First-principles data

With r2SCAN+U, we obtain for vanadium(III) oxide (P21/c) a formation energy of -2.47 eV per atom. Measurements on V2O3 (R-3c) find a formation enthalpy of -1210 kJ/mol (298 K). With DFT-r2SCAN, we obtain for N1 O1 P1 (P32) a formation energy of -1.34 eV per atom. Experiment gives N1 O1 P1 (alloy, I-42d) a formation enthalpy of -371.7 kJ/mol (298 K, high-temperature solution calorimetry in sodium molybdate melt). With DFT-r2SCAN, we obtain for Cd1 Eu1 Pt1 (Pnma) a formation energy of -0.83 eV per atom. Calculations on Au3 Zn1 Zr1 (C2/m) with DFT-r2SCAN yield a formation energy of -0.46 eV per atom. With AM05, we obtain for Ge1 Pt1 Sn1 (F-43m) a formation energy of -0.33 eV per atom. With DFT-r2SCAN, we obtain for Cu1 Sn1 Y1 (P4/nmm) a formation energy of -0.63 eV per atom. Calculations on CaZnHf2N4 (R3m) with DFT-r2SCAN yield a formation energy of -1.47 eV per atom. With DFT (LDA), we obtain for Bi2 In1 Sn2 Tl1 (Cm) (remark: doubtful: it includes the strain energy of another functional's geometry) a formation energy of 0.10 eV per atom. With DFT-r2SCAN, we obtain for TaNbMo2C2N2 (P3m1) a formation energy of -0.68 eV per atom. Calculations on CdSnN2 (I-42d) with DFT-PBEsol yield a formation energy of 0.15 eV per atom. Calculations on Ag4 Ba1 Zn4 (I4/m) with DFT-r2SCAN yield a formation energy of -0.12 eV per atom. Calculations on Ga1 Mn1 Si1 (I4/mmm) with DFT-r2SCAN yield a formation energy of -0.11 eV per atom. With B3LYP, we obtain for CaF2 (Fm-3m) a formation energy of -4.27 eV per atom. Experimentally, CaF2 (Fm-3m) has a formation enthalpy of -1228 kJ/mol (fluorite, 298.15 K). With DFT-PBEsol, we obtain for RbZnGaBr6 (P312) a formation energy of -1.14 eV per atom. With MACE-MPA-0 (machine-learned potential), we obtain for cubic spinel zinc germanate (Fd-3m) a formation energy of -1.65 eV per atom. With DFT-r2SCAN, we obtain for La1 Se4 V1 (I41/a) a formation energy of -1.23 eV per atom. Calculations on ZnSnSe2 (I4/mcm) with r2SCAN+rVV10 yield a formation energy of -0.46 eV per atom. Calculations on Ag7 Ga2 Mg1 Sn2 (Cmmm) with DFT-r2SCAN yield a formation energy of 0.03 eV per atom. With DFT-r2SCAN, we obtain for Al2 Ru3 Sc2 (C2/m) a formation energy of -0.61 eV per atom. Calculations on Mo1 N2 Sc1 (P63/mmc) with DFT-r2SCAN yield a formation energy of -1.23 eV per atom. With DFT-HSE06, we obtain for Pb3 S1 Te3 Zn1 (R3m) a formation energy of -0.37 eV per atom. Calculations on Nb4B (P4/nbm) with DFT-r2SCAN yield a formation energy of -0.04 eV per atom. Calculations on YCu3P2 (P-3m1) with DFT-PBEsol yield a formation energy of -0.62 eV per atom. Calculations on HfMn2Pt9 (P4/mmm) with PET-OMat-S (machine-learned potential) yield a formation energy of -0.62 eV per atom. With DFT-r2SCAN, we obtain for Cu3 F5 O1 (P-1) a formation energy of -1.53 eV per atom. With r2SCAN+rVV10, we obtain for C5H10N2O5 (C2/c) a formation energy of -0.68 eV per atom. Calculations on Bi4 La2 Sn1 (I4/mmm) with r2SCAN+rVV10 yield a formation energy of -0.65 eV per atom. With DFT-r2SCAN, we obtain for In1 Ni4 Sc1 (F-43m) a formation energy of -0.40 eV per atom. Calculations on Ba6 In4 Mg19 (C2/m) with DFT-r2SCAN yield a formation energy of -0.21 eV per atom. Calculations on rocksalt barium polonide with r2SCAN+rVV10 yield a formation energy of -1.86 eV per atom. Calculations on Ag5 Ir1 Ni1 (Cm) with r2SCAN-L (remark: doubtful: it includes the strain energy of another functional's geometry) yield a formation energy of 0.27 eV per atom. Calculations on Ca1 Cu2 Zn2 (I4/mmm) with DFT (LDA) yield a formation energy of -0.15 eV per atom.